Q: What does r2SCAN give for CsKRe2O8 (R-3m)?
A: The V/N is 19.3 Å3/atom.

Q: What does SCAN+rVV10 give for hexagonal LiIO₃ (under biaxial strain of +0.8% in the (0001) plane)?
A: The V/N is 12.8 Å3/atom.
Experiment gives unstrained LiIO3 (P63) a volume of 13.44 Å³/atom (diffraction).

Q: What does r2SCAN give for Sc2IrAuC (P4/mmm)?
A: The V/N is 16.3 Å3/atom.

Task: estimate the r2SCAN result for InGa2 (Cmmm).
Answer: V/N 20.9 Å3/atom

Q: What does PET-OMAD-S (machine-learned potential) give for Cd4As3P5 (P2)?
A: The V/N is 22.8 Å3/atom.

Q: What does r2SCAN give for ZrScSb (P4/nmm)?
A: The V/N is 22.4 Å3/atom.

Q: What does r2SCAN give for Gd2TaO5 (P21/c)?
A: The V/N is 15.4 Å3/atom.

Task: estimate the r2SCAN result for Mg2AuSn (P4/mmm).
Answer: V/N 20.6 Å3/atom